DFT results

Task: estimate the r2SCAN + spin-orbit coupling result for orthorhombic MoPdRb₂S₄ (Fddd).
Answer: r2SCAN band gap with spin-orbit coupling 0.77 eV

Task: estimate the r2SCAN + spin-orbit coupling result for Sr8AuSb5 (I-4).
Answer: r2SCAN band gap with spin-orbit coupling 0.70 eV

Task: estimate the r2SCAN + spin-orbit coupling result for hexagonal Os₂Mg₄NaH₁₃ (P6₃/mmc).
Answer: r2SCAN band gap with spin-orbit coupling 3.54 eV

Task: estimate the r2SCAN + spin-orbit coupling result for trigonal RbSbSeO₆ (P312).
Answer: r2SCAN band gap with spin-orbit coupling 3.20 eV

Task: estimate the r2SCAN + spin-orbit coupling result for KTlBe2F8 (C2/m).
Answer: r2SCAN band gap with spin-orbit coupling 3.70 eV

Task: estimate the r2SCAN + spin-orbit coupling result for AgGeF5 (C2/c).
Answer: r2SCAN band gap with spin-orbit coupling 2.71 eV

Experiment gives Zr2N2S (P63/mmc) an optical gap of 2.9 eV (film, nanostructure, 99 nm, ellipsometry).
Q: What does r2SCAN + spin-orbit coupling give for Zr2N2S (P63/mmc)?
A: The r2SCAN band gap with spin-orbit coupling is 0.90 eV.

Task: estimate the r2SCAN + spin-orbit coupling result for LiCdGaF6 (P-31c).
Answer: r2SCAN band gap with spin-orbit coupling 5.42 eV

Measurements on Si (diamond, Fd-3m) find a band gap of 1.14 eV (298 K).
Task: estimate the r2SCAN + spin-orbit coupling result for monoclinic Si (elemental silicon) (C2/m).
Answer: r2SCAN band gap with spin-orbit coupling 0.82 eV

Q: What does r2SCAN + spin-orbit coupling give for tetragonal Cs₃Ge₂Br₇ (I4/mmm)?
A: The r2SCAN band gap with spin-orbit coupling is 1.02 eV.

Task: estimate the r2SCAN + spin-orbit coupling result for triclinic C₆H₉N₅Pd (P1̄).
Answer: r2SCAN band gap with spin-orbit coupling 3.37 eV

Task: estimate the r2SCAN + spin-orbit coupling result for orthorhombic TaNa₅S₄Br₂ (Amm2).
Answer: r2SCAN band gap with spin-orbit coupling 2.98 eV